First-principles data

## ScGeTe3 [P21/m]
r²SCAN+rVV10 results
layer thickness z_max − z_min from atomic coordinates: 7.01 Å
centre-to-centre layer separation in the crystal: 10.26 Å
d_min (interlayer, atom to atom): 3.90 Å

## trigonal PbZnSnS3 [P3m1]
PET-OMAD-S (machine-learned potential) results
remark: doubtful: the cell is unstable against strain in DFT
bulk modulus: 63 GPa

## RuIr2 [P-3m1]
r²SCAN results
bulk modulus: 365 GPa

## Zr2Al2O7 glass, F_O center
HSE06 results
remark: this method failed its lab check; a learned potential made the glass; the carrier often lies away from the defect
SD of the (+1/0) level above EV over sites: 0.27 eV
SD of the (0/-1) level above EV over sites: 0.45 eV
SD of the (+1/-1) level above EV over sites: 0.32 eV

## tetragonal Ni12Sn3As [P4/mmm]
r²SCAN results
stiffness matrix element C11: 279 GPa
stiffness matrix element C12: 146 GPa
stiffness matrix element C13: 148 GPa
stiffness matrix element C33: 280 GPa
stiffness matrix element C44: 102 GPa
stiffness matrix element C66: 101 GPa

## TcBr3 [Pmmn]
r²SCAN+rVV10 results
computed band gap Eg: 0.47 eV

## amorphous Si63La37 oxide
r²SCAN+rVV10 results
remark: a learned potential made the glass; this method failed its lab check; its conductivities tend to be low
harmonic (Allen-Feldman) thermal conductivity at 100 K: 0.343 W m⁻¹ K⁻¹
harmonic (Allen-Feldman) thermal conductivity at 150 K: 0.449 W m⁻¹ K⁻¹
harmonic (Allen-Feldman) thermal conductivity at 200 K: 0.523 W m⁻¹ K⁻¹
harmonic (Allen-Feldman) thermal conductivity at 250 K: 0.576 W m⁻¹ K⁻¹
harmonic (Allen-Feldman) thermal conductivity at 400 K: 0.670 W m⁻¹ K⁻¹
harmonic (Allen-Feldman) thermal conductivity at 500 K: 0.705 W m⁻¹ K⁻¹

## orthorhombic Na3AgO2 [Ibam], N_O center, growth conditions giving the lowest defect formation energy
r²SCAN with HSE06 band edges results
formation energy ΔEf with the Fermi level at the center of the bandgap: 3.81 eV

## Ca2Cu2AsSb [P-6m2]
PBEsol results
bulk modulus: 63 GPa

## Mg2Cu [P-3m1]
RPA@r²SCAN results
formation enthalpy: 0.11 eV per atom
experiment: Mg2Cu (Fddd): formation enthalpy = -29 kJ/mol (by calorimetry)

## monoclinic PdAlTe4 [C2/m]
r²SCAN+rVV10 results
intraband plasma frequency: 3.62 eV
RMS Fermi velocity: 5.50 ×10⁵ m/s
ρ0 × λ: 22.2 ×10⁻¹⁶ Ω m²
plasma frequency along the direction where it is lowest: 2.63 eV
maximum plasma energy ħω_p: 4.19 eV
product of resistivity and electron mean free path along the most favourable axis: 17.8 ×10⁻¹⁶ Ω m²

## orthorhombic InWO4 [Cmmm]
r²SCAN+U results
ρ: 8.29 g/cm³

## rhombohedral Ni3AuBi8 [R-3]
r²SCAN results
Bi 6p electron count per atom (filled states): 3.2
occupied Bi 6p band centre relative to EF: -2.95 eV

## brownmillerite-type Ca2MnFeO5
r²SCAN+U results
K/G: 2.25
longitudinal speed of sound: 7.24 km s⁻¹
transverse acoustic velocity: 3.82 km s⁻¹
average sound speed v_avg: 4.27 km s⁻¹
Debye characteristic temperature: 551 K
κph,min: 1.6 W m⁻¹ K⁻¹

## wurtzite AlN [P63mc], Mg on Al's site next to S on N's site
HSE06 results
charge-state transition level (0/+) referenced to the VBM: 0.28 eV
charge-state transition level (0/+) under the CBM: 5.32 eV

## HfTi2VO8, (001)-cut slab, around 10 Å in thickness, indices relative to the ordered structure's axes, outermost O exchanged for Se
PBEsol results
D(E) averaged from about 0.2 eV below to about 0.2 eV above EF: 0.468 states/eV per atom
spin polarization P close to the Fermi level: 85.90 %
max. atomic spin moment ms: 1.278 Bohr magnetons

## monoclinic CrTaTe4 [C2/m]
r²SCAN+rVV10 results
stiffness matrix element C44: 26.4 GPa
stiffness matrix element C55: 13.7 GPa
stiffness matrix element C66: 22.0 GPa
stiffness matrix element C15: -3.8 GPa
stiffness matrix element C25: -4.2 GPa
stiffness matrix element C35: -12.0 GPa

## monoclinic CrAu5 [Cm]
r²SCAN results
maximum local spin magnetic moment μ_spin within a sphere: 3.76 Bohr magnetons

## trigonal Nb2WSi3C6 [P3m1], under uniaxial strain of +1% in the [1-100] direction
PBEsol results
computed band gap Eg: 0.00 eV

## monoclinic La4RuAg2 [C2/m]
r²SCAN results
stiffness matrix element C46: -3.2 GPa

## Zr–Hf–Ti–O glass (25.3 at.% Zr, 4 at.% Hf, 4 at.% Ti and 66.7 at.% O)
r²SCAN+rVV10 results
remark: a learned potential made the glass
mean Born effective charge of hafnium: 5.10 e
mean Born effective charge of oxygen: -2.59 e
mean Born effective charge of titanium: 4.78 e
mean Born effective charge of zirconium: 5.26 e

## trigonal ZnTiN2 [P3m1], gap: HSE06, wavelength: 248, period: 100, width: 30, height: 150
PBEsol with the gap of HSE06, with independent particles results
248 nm refractive index (RI) of the film: 2.92
248 nm k value of the film: 1.45

## tetragonal Ti2Ni2Zn [P4/mbm]
r²SCAN results
DOS(EF): 0.61 per eV per atom

## VOF [P2/m]
r²SCAN+U shifted to the HSE06 gap results
computed offset of the absorption onset above the band gap: 0.54 eV
absorption threshold for vertical transitions at α = 10 μm⁻¹: 2.31 eV
linear absorption coefficient (direct transitions, 589 nm): 0.00 per μm
ideal solar cell efficiency η (thickness L = 0.5 μm, direct absorption): 12.8 %

## Zr3SnO8 [I-42m]
HSE06 results
computed band gap Eg: 5.50 eV

## CaAl2Br8 [C2/m]
r²SCAN+rVV10 results
formation enthalpy: -1.54 eV per atom

## tetragonal NpAsS [P4/nmm], +1.5% biaxial strain parallel to (001)
PET-OMat-S (machine-learned potential) results
average volume per atom: 20.6 Å³/atom

## triclinic C4H4Mn3O10P2 [P-1]
r²SCAN+U+rVV10 results
shear modulus G: 22.0 GPa
modulus of elasticity in tension: 57.7 GPa
Poisson's ratio: 0.31
ρ: 2.97 g/cm³
K: 43.0 GPa
universal elastic anisotropy index: 2.4

## orthorhombic Ta6Nb5Sb [Immm]
r²SCAN results
optical absorption per unit volume of a small spherical particle in water between 400 and 700 nm: 14 μm²/μm³
optical absorption per unit volume of a small spherical particle in water between 700 and 1350 nm: 3.8 μm²/μm³

## monoclinic Mn2O(PO4) [C2/c]
r²SCAN+U results
bulk modulus: 137 GPa

## monoclinic CuInTeS [Cc], neutral V_S center, in the sulfur-rich limit
r²SCAN+rVV10 results
defect formation energy without geometry optimisation: 3.54 eV
change in total magnetization: 0.0 Bohr magnetons

## monoclinic Na3V3O8 [C2/m]
r²SCAN+U results
mh* along a: 5.5 m_e
mh* along b: 13 m_e